Calculated properties

AlWO4 (Cmmm) by HSE06 → theoretical minimum direct energy gap 1.98 eV
RbGdMnTe3 (Cmcm) by r²SCAN+rVV10 → theoretical minimum direct energy gap 1.76 eV, theoretical electronic band gap Eg with SOC included 1.52 eV
InSbSe (Pnma) by r2SCAN → theoretical minimum direct energy gap 1.28 eV
C5H8N2O4S (P2_1/c) by HSE06 → theoretical minimum direct energy gap 4.77 eV, theoretical electronic band gap Eg with SOC included 4.76 eV
SrBi2HfO6 (R3) by HSE06 → theoretical minimum direct energy gap 4.25 eV, theoretical electronic band gap Eg with SOC included 3.48 eV, theoretical smallest direct gap including spin–orbit coupling (SOC) 3.52 eV
AgMnF6 (I4/mmm) by HSE06 → theoretical minimum direct energy gap 2.17 eV
Tl2TbBiSe4 (P2/m) by HSE06 (remark: 4f levels left out) → theoretical minimum direct energy gap 1.57 eV
AlGeTe (R-3m) by HSE06 → theoretical minimum direct energy gap 1.28 eV
Bi3SbS6 (P2_1/m) by HSE06 → theoretical minimum direct energy gap 1.88 eV
TiW(PO4)3 (R3c) by HSE06 → theoretical minimum direct energy gap 1.73 eV
CsBa2SnS4Cl (I4/mcm) by r²SCAN+rVV10 → theoretical minimum direct energy gap 2.78 eV, theoretical electronic band gap Eg with SOC included 2.71 eV [measured: CsBa2SnS4Cl (α, monoclinic): band gap = 2.6 eV]
ordered Hg0.5Cd0.5Te (Pbam) by HSE06+D3 → theoretical minimum direct energy gap 0.99 eV, theoretical electronic band gap Eg with SOC included 0.73 eV, crystal density 7.21 g/cm³, energy relative to competing phases 35 meV per atom
Sr3Pb3SnS8 (R-3m) by HSE06 → theoretical minimum direct energy gap 1.81 eV, theoretical electronic band gap Eg with SOC included 1.34 eV, theoretical smallest direct gap including spin–orbit coupling (SOC) 1.75 eV
Gd4TiO4Se4 (C2/m) by HSE06 → theoretical minimum direct energy gap 1.39 eV [measured: band gap = 0.38 eV (polycrystal, transport gap)]
high-pressure orthorhombic iron tetraphosphide by HSE06 → theoretical minimum direct energy gap 2.18 eV [measured: FeP4 (monoclinic, P21/c): band gap = 0.32 eV (300 K, thermal gap, twice the resistivity activation energy, resistivity vs temperature)]
Tl3InF6 (Fm-3m) by r2SCAN → theoretical minimum direct energy gap 3.01 eV, theoretical electronic band gap Eg with SOC included 2.74 eV
K2BeMnCl6 (R32) by r²SCAN+U+rVV10 → theoretical minimum direct energy gap 4.56 eV
RbSr2PuO5 (Immm) by HSE06 → theoretical minimum direct energy gap 2.95 eV
CsTlMoBr6 (P-31c) by r²SCAN+U+rVV10 → theoretical minimum direct energy gap 1.42 eV, theoretical electronic band gap Eg with SOC included 0.56 eV
SrRhPuO6 (P-31c) by HSE06 → theoretical minimum direct energy gap 1.91 eV
C16H24B2P2 (P-1) by HSE06 → theoretical minimum direct energy gap 5.04 eV, theoretical electronic band gap Eg with SOC included 5.00 eV
C20H11ClN2O2 (P-1) by HSE06 → theoretical minimum direct energy gap 3.51 eV, theoretical electronic band gap Eg with SOC included 3.51 eV
CsSc3F10 (Pmma) by HSE06 → theoretical minimum direct energy gap 8.22 eV, theoretical electronic band gap Eg with SOC included 8.10 eV
CdSnGeAsP (P1) by HSE06 → theoretical minimum direct energy gap 0.87 eV, theoretical electronic band gap Eg with SOC included 0.00 eV